Calculations on AgIn5Ga4 (P4/mmm, No. 123) with r²SCAN yield a n(Ag 4d) per atom summed over filled states of 9.8, an E_F-referenced center of mass of the occupied Ag 4d partial DOS of -5.21 eV, a n(In 5s) per atom summed over filled states of 1.2, an E_F-referenced center of mass of the occupied In 5s partial DOS of -4.84 eV, a n(In 5p) per atom summed over filled states of 1.8 and an E_F-referenced center of mass of the occupied In 5p partial DOS of -3.99 eV.
With GGA-PBEsol, we obtain for Ag2GaAlO4 (Pmma) a formation energy of -1.7 eV/atom.
With HSE, we obtain for NiRh2O6 (P-31m, No. 162) a magnitude of the largest Ni magnetic moment within atomic spheres of 1.60 Bohr magnetons, a magnitude of the largest Rh magnetic moment within atomic spheres of 0.65 Bohr magnetons and a magnitude of the largest O magnetic moment within atomic spheres of 0.33 Bohr magnetons.
Calculations on CsLiGeF6 (P312) (+3% biaxial strain in the (0001) plane) with HSE06+BSE yield a lowest direct exciton binding energy of 3.074 eV, an optical gap (lowest bright exciton) of 6.348 eV and a n(589 nm) with excitonic effects of 1.461.
Calculations on platinum disulfide (PtS2) (R-3m, No. 166) with r2SCAN+rVV10 with HSE06 band edges yield a p-type pinning energy E_pin(p) − E_VBM of -0.73 eV and an n-type doping limit (E_CBM − E_F) of -0.68 eV.
With r2SCAN with HSE06 band edges, we obtain for Mg vacancy in MgMo3S4 (P-1) (in the growth that favours it most) (remark: further charges may be stable) a defect formation energy with E_F halfway between the VBM and CBM of -0.66 eV.
With r²SCAN, we obtain for CrHfN2 (I41/amd, No. 141) a Cr spin moment magnitude (with SOC) of 2.63 Bohr magnetons and a total spin moment (SOC included) of 2.90 μB per formula unit.
With HSE06 + SOC, we obtain for n-type carriers in SrAg2F8 (I422, No. 97) a max. power factor/τ (T = 300 K) of 11 ×10¹⁰ W/(m K² s), a max. power factor/τ (T = 600 K) of 12 ×10¹⁰ W/(m K² s) and a max. power factor/τ (T = 900 K) of 10 ×10¹⁰ W/(m K² s).
With r2SCAN+rVV10, we obtain for La6SbSe3S2 (C2/m, No. 12) a lightness in the CIE L*a*b* color space of 51, a CIE 1976 a* coordinate of -7, a colour coordinate b* of -5 and a C*_ab of 9.
With r²SCAN, we obtain for SmPdSn (Pnma, No. 62) a nearest-neighbour bond length d(Pd–Sn) of 2.70 Å and a nearest-neighbour bond length d(Sm–Pd) of 3.14 Å.
Calculations on ordered Sn0.5Si0.5O2 (P21, No. 4) with r2SCAN+rVV10 yield a formation energy of -2.4 eV/atom.
Calculations on ScTaCo2Sb2 (Pmn21, No. 31) with HSE06 + SOC yield a σ_aa/τ at zero doping and T = 600 K of 9.5e-05 ×10¹⁸ per Ω m s, a σ_aa/τ at zero doping and T = 900 K of 0.0088 ×10¹⁸ per Ω m s, a conductivity-to-relaxation-time ratio (undoped, b direction, 600 K) of 2.3e-05 ×10¹⁸ per Ω m s, a conductivity-to-relaxation-time ratio (undoped, b direction, 900 K) of 0.0027 ×10¹⁸ per Ω m s, an undoped electrical conductivity over relaxation time along the c axis at 600 K of 7.5e-05 ×10¹⁸ per Ω m s and an undoped electrical conductivity over relaxation time along the c axis at 900 K of 0.0073 ×10¹⁸ per Ω m s.
Calculations on alpha-gallium phosphate (P3121, No. 152) with HSE yield a theoretical smallest direct band-gap energy E_g,dir of 6.80 eV and a bandgap calculated with spin–orbit coupling (SOC) of 6.68 eV. In experiments on GaPO4 (P3121), the band gap is 7.1 eV.
Calculations on In2GaN3 (P3m1, No. 156) with HSE yield a theoretical band gap of 0.9 eV.
Calculations on Y2ScSn2 (P4/mbm, No. 127) with r²SCAN yield a stiffness matrix element C11 of 137 GPa, a stiffness matrix element C12 of 37.2 GPa, a stiffness matrix element C13 of 43.7 GPa, a stiffness matrix element C33 of 118 GPa, a stiffness matrix element C44 of 59.4 GPa and a stiffness matrix element C66 of 31.4 GPa.
With r²SCAN, we obtain for FeCuSb2 (P-3m1, No. 164) a logarithmic volume derivative of the magnetic moment of 1.12 and a bulk modulus (K) of 81.9 GPa.
Calculations on the (11-20) surface of GaPbIO6 (P312) (10.3 Å film) with r2SCAN+rVV10 yield a surface energy of 1.2 J m⁻².
With r²SCAN, we obtain for YPt2O6 (P-31m) an imaginary dielectric function ε_2 (interband only) at 3 eV of 2.2 and an imaginary dielectric function ε_2 (interband only) at 5 eV of 5.9.
Calculations on Hf2Fe3Ir (R-3m, No. 166) with r²SCAN yield an average partial charge on hafnium by Bader partitioning of 1.47 e, an average partial charge on iron by Bader partitioning of -0.28 e and an average partial charge on iridium by Bader partitioning of -2.10 e.
Calculations on chalcopyrite silver aluminum sulfide (+1.5% [110]/[001] shear strain) with HSE yield a theoretical minimum direct energy gap of 3.180 eV, an energy relative to the unstrained structure of -0.102 meV/atom and a shear stress component of 0.419 GPa. As measured, unstrained AgAlS2 (chalcopyrite, I-42d) has a band gap of 3.13 eV.
With r²SCAN, we obtain for Zr2Co3Ga5 (Ibam, No. 72) an average partial charge on zirconium by Bader partitioning of 1.57 e, an average partial charge on cobalt by Bader partitioning of -0.61 e and an average partial charge on gallium by Bader partitioning of -0.27 e.
With HSE, we obtain for Pd2Tl3 (P-3m1, No. 164) a lowest optical phonon frequency at Γ (imaginary shown as negative) of 59.02 cm^-1.
Calculations on Ba2NiCuAs2 (P-6m2, No. 187) with r²SCAN yield a magnitude of C_Q(Cu) of 48.7 MHz and a highest Cu NQR frequency of 24.4 MHz.
Calculations on Ta2NbIn (P4/mmm, No. 123) (constrained to the Zr2NbIn lattice) with GGA-PBEsol yield an average nearest-neighbour interatomic distance of 2.937 Å and a Ta-site bond length averaged over the 14 nearest neighbours of 3.192 Å.
With GGA-PBEsol, we obtain for wurtzite zinc telluride (+2.4% [11-20]/[0001] shear strain) an energy relative to the unstrained structure of 0.979 meV/atom and a shear stress component of 0.463 GPa.
With r2SCAN+rVV10 with HSE06 band edges, we obtain for P63/mmc MoS2(0001) on F-43m AlP(110) a valence band discontinuity ΔE_v (positive if higher in MoS2) of 0.60 eV and a conduction band discontinuity ΔE_c (positive if higher in MoS2) of -0.22 eV.
With r²SCAN, we obtain for Sr6In2N (Fm-3m, No. 225) a saturation magnetisation μ_0M_s of 0.092 T and a spin polarization at E_F of -31 %.
With GGA-PBEsol, we obtain for Cs2HgBr (Cmcm) a compression modulus of 8 GPa.
Calculations on protoenstatite (magnesium metasilicate) (at T = 300 K) with r²SCAN yield a median phonon group velocity (heat-carrying modes, κ_max direction) of 3.7 km s⁻¹ and a median relaxation time τ of the heat carriers in the direction of maximum thermal conductivity of 2.3 ps.
With r²SCAN, we obtain for KPrO2 (R-3m, No. 166) a VB1–VB2 splitting of 0.00 eV.
Calculations on Cu2Ag (Cmcm) (on the lattice of Cu2In) with r²SCAN yield a density of states within about 0.2 eV of the Fermi energy of 0.307 states/eV per atom, an orientationally averaged unscreened plasma frequency of 7.662 eV and an orientationally averaged ρλ figure of merit of 9.067 10⁻¹⁶ Ω m².
With r2SCAN+rVV10 with HSE06 band edges, we obtain for Tl2BeF4(100) [Pnma] covered by PtAl(111) [P213] (remark: this method failed a lab check: a barrier's change between two metals on one substrate) an electron barrier height of 1.73 eV and a hole barrier height of 3.34 eV.